crystal, symmetry, system, functional, remark, result, lab value
HgMg3Se4, P-43m, -, PET-OMat-S (machine-learned potential), -, lowest optical phonon at the zone centre (negative if imaginary) 39.24 cm⁻¹, -
GdCoGa2, Cmmm, -, DFT-r2SCAN, -, mean Bader charge (Gd) 1.56 e; mean Bader charge (Co) -0.63 e; mean Bader charge (Ga) -0.47 e, -
K6Mg2O5, "C2/m, No. 12", -, r2SCAN shifted to the HSE06 gap, -, onset of direct absorption at 1 per μm 3.48 eV; calculated onset above band gap 0.38 eV; onset of direct absorption at 10 per μm 4.11 eV; direct absorption at 589 nm 0.00 per μm; efficiency of an ideal solar cell 0.5 μm thick by direct absorption 1.3 %, -
YScNiRh, "F-43m, No. 216", -, DFT-r2SCAN, -, states at the Fermi level 0.57 per eV per atom, -
Fr2HgCl2F2, "I4/mmm, No. 139", -, r2SCAN+rVV10 shifted to the HSE06 gap, -, onset of direct absorption at 1 per μm 4.73 eV; calculated onset above band gap 1.08 eV; onset of direct absorption at 10 per μm 4.94 eV; direct absorption at 589 nm 0.00 per μm; efficiency of an ideal solar cell 0.5 μm thick by direct absorption 0.0 %, -
CaMgSi, "Pnma, No. 62", "(001) surface, terminated by Ca over Si, from the bulk band edges", DFT-r2SCAN, -, surface ionization energy 2.41 eV, -
Pb3Sn2Se2Te3, "R3m, No. 160", "(11-20) surface, 6.6 Å thick layer", DFT-HSE06, -, calculated band gap 0.89 eV, -
HfV2O6, "C2/m, No. 12", -, PBEsol+DMFT at 600 K, -, "magnetic ions' share of the states at the poorer edge of the gap by DMFT, taken as 0 if there is no gap or a wide band sets it 80 %", -
MoAl3, "Immm, No. 71", -, DFT-r2SCAN, -, "spin polarisation of the current, negative for the minority spin 0.00 %; lowest plasma frequency of any direction 2.81 eV; highest plasma frequency of any direction 3.18 eV; resistivity times mean free path 23.2 10⁻¹⁶ Ω m²; resistivity times mean free path, along the best axis 21.3 10⁻¹⁶ Ω m²; resistivity times mean free path, along the worst axis 28.0 10⁻¹⁶ Ω m²", -
amorphous silicon lanthanum magnesium oxynitride (Si0.47La0.44Mg0.09O1.271N0.279), -, -, DFT-r2SCAN, a learned potential made the glass, formation energy -2.943 eV/atom, -
MnFeCo2Ni8, "Fmm2, No. 42", -, optB88-vdW, doubtful: it includes the strain energy of another functional's geometry, energy of formation -0.02 eV/atom, -
AlVTe2O8, "P2_1/c, No. 14", -, DFT-HSE06, -, calculated band gap 3.99 eV, band gap 2.9 eV (UV-vis diffuse reflectance)
Bi6HfO8(PO4)2, "C2, No. 5", Nb substitutional on Hf (NbHf), DFT-HSE06, further charges may be stable, transition level above valence band (+1/0) 3.17 eV; transition level below conduction band (+1/0) 0.95 eV; transition level above valence band (0/-3) 4.02 eV; transition level below conduction band (0/-3) 0.10 eV, -
C6H10Cl2N2O, "P-1, No. 2", -, r2SCAN+rVV10, -, nearest neighbours (H–O) 0.99 Å; nearest neighbours (H–N) 1.03 Å; nearest neighbours (C–H) 1.08 Å; nearest neighbours (C–O) 1.35 Å; nearest neighbours (C–C) 1.38 Å; nearest neighbours (H–Cl) 2.01 Å, -
Ba6Ga5O, "R-3c, No. 167", "(10-11) surface, terminated by a half layer of O over Ga", DFT-r2SCAN, -, tensile surface stress averaged over directions 0.1 N/m, -
Hf2Ru5GaSi2, "P4/mbm, No. 127", -, DFT-r2SCAN, -, "electrons per atom (filled shells, Ga 4p) 2.2; band centre from the Fermi level (filled shells, Ga 4p) -3.25 eV; electrons per atom (filled shells, Si 3p) 2.6; band centre from the Fermi level (filled shells, Si 3p) -4.68 eV", -
Pb5SSe2Te2, "R-3m, No. 166", -, DFT-PBEsol, doubtful, hole mass (harmonic mean over directions) 0.113 m_e, -
RbRuF6, "R-3m, No. 166", -, r2SCAN shifted to the HSE06 gap, -, refractive index at long wavelengths 1.62; electronic permittivity 2.64; refractive index at 589 nm 1.65; birefringence at long wavelengths 0.016; birefringence at 589 nm 0.016; Abbe number 29, -
In4AlPAs4, "Imm2, No. 44", -, DFT-PBEsol, -, volume 26.4 Å³/atom, -
Ca2AlNbO6, "Fm-3m, No. 225", -, vdW-DF2, -, volume 11.9 Å³/atom, -
Ti4ZnN2, "Cmcm, No. 63", "neutral N monovacancy (VN), 42-atom host supercell, chemical potentials taken from the elemental phases", SG4, doubtful: it includes the strain energy of another functional's geometry, defect formation energy 4.47 eV, -
CsLiHfS3, Cmcm, -, DFT-HSE06, -, calculated least direct gap 2.67 eV; calculated band gap with spin-orbit coupling 2.46 eV; calculated least direct gap with spin-orbit coupling 2.64 eV, -
HfSi2, C2/c, -, HISS, -, density of states within about 0.4 eV of the Fermi level 0.200 states/eV per atom, -
RuSi0.109Ge0.891, P213, random alloy, DFT-HSE06, -, "gaps to the conduction edge at other points (near k = (0.33, 0.1, 0)) 0.63 eV; gaps to the conduction edge at other points (near k = (0.3, 0.22, 0)) 0.63 eV", -
ZnInGaO4, R3m, interstitial Li, r2SCAN with HSE06 band edges, -, transition level below conduction band (+1/0) 0.03 eV, -
P21/c As2Se3(010) on F-43m TaRuSb(110), -, -, r2SCAN+rVV10, -, work of separation 1.45 J/m²; shortest distance across 2.47 Å; interface dipole 0.26 eV, -
rock-salt CrN, Fm-3m, -, LAK, -, energy of formation -0.82 eV/atom, formation enthalpy -29.8 kcal/mol (298 K)
BeInAlTeSe3, P1, at 3 GPa, DFT-r2SCAN, without LO-TO splitting, top optical phonon 490 cm-1, -
Ba2Rh2Zn, R-3m, -, mBEEF, doubtful: it includes the strain energy of another functional's geometry, energy of formation -0.37 eV/atom, -
MgZn2S3, "Imm2, No. 44", n-type conduction, r2SCAN + SOC, -, Seebeck coefficient at 900 K (doping 1e+18 per cm³) -450 μV/K; Seebeck coefficient at 900 K (doping 1e+19 per cm³) -256 μV/K; Seebeck coefficient at 900 K (doping 1e+20 per cm³) -99 μV/K, -
Mn3ZnN, "P2_1/m, No. 11", -, DFT-r2SCAN, -, volume 12.3 Å³/atom, Mn3ZnN (Pm-3m): volume 11.88 Å³/atom (diffraction)
V2IrB, "Cmcm, No. 63", -, DFT-PBEsol, -, bulk modulus 274 GPa, -